Simulation summary

monoclinic Sr5MnS6 (C2/m)
functional: r²SCAN+rVV10
electron density of states mass: 1.1 m_e
effective density of conduction states at 300 K: 2.9e+19 per cm³
distance to the next conduction band of its spin: 0.43 eV
hole mass: 14 m_e
hole density of states mass: 8.3 m_e
effective density of valence states at 300 K: 6e+20 per cm³

orthorhombic Sr2SnSeS3 (Ama2)
functional: hybrid DFT (HSE06)
calculated band gap: 3.2 eV

monoclinic CsRbWMo2Tc3Sb3Se3 (P2_1/m)
functional: r²SCAN+rVV10
shear modulus: 18 GPa
Young's modulus: 45 GPa

rhombohedral In6TeO12 (R-3)
functional: DFT (r2SCAN)
rms displacement along one axis at 298 K (In): 0.069 Å
rms displacement along one axis at 298 K (Te): 0.054 Å
rms displacement along one axis at 298 K (O): 0.081 Å

Ag8GeS6 (Pna21)
functional: LAK
lattice constant a: 15.609 Å
lattice constant b: 7.750 Å
lattice constant c: 10.905 Å
measured: a = 15.147, b = 7.469, c = 10.584 Å (powder X-ray diffraction, on the paper's own axes)

ZnO, defect pair of tin at the zinc position and tin at the zinc position (Sn_Zn–Sn_Zn)
functional: hybrid DFT (HSE06)
binding energy (positive if they attract) (Sn_Zn(+1) + Sn_Zn(+1) → Sn_Zn–Sn_Zn(+2)): 0.14 eV

orthorhombic VNiB (Cmcm)
functional: DFT (r2SCAN)
permittivity at 633 nm (ε1): 2.3
permittivity at 633 nm (ε2): 25

rhombohedral CaMgAu2 (R-3m)
functional: DFT (r2SCAN)
mean Bader charge (Ca): 1.43 e
mean Bader charge (Mg): 1.53 e
mean Bader charge (Au): -1.48 e

TiN(100) (Fm-3m) deposited on WB(001) (I4_1/amd)
functional: r²SCAN+rVV10
work of separation: 3.77 J/m²
shortest distance across: 2.12 Å
contact potential: -1.67 eV

tetragonal La2AgAu3Si4 (P-4m2)
functional: DFT (r2SCAN)
remark: metallic, and in good metals electrons carry most of the heat
bulk over shear modulus: 2.49
longitudinal sound speed: 4.32 km/s
transverse sound speed: 2.21 km/s
mean sound speed: 2.48 km/s
Debye temperature: 272 K
minimum lattice thermal conductivity: 0.66 W/(m K)

orthorhombic LaBiIn2O6 (Pmn2_1), +0.5% equibiaxial strain in (010)
functional: hybrid DFT (HSE06)
onset of strong absorption (10 per μm): 4.517 eV
reflectance at 589 nm: 15.94 %
refractive index at 589 nm: 2.329
extinction coefficient at 589 nm: 0.000
refractive index at 193 nm: 2.539
extinction coefficient at 193 nm: 1.278

monoclinic TlCdFeCl5 (C2/c)
functional: r²SCAN+U+rVV10
formation energy: -1.2 eV per atom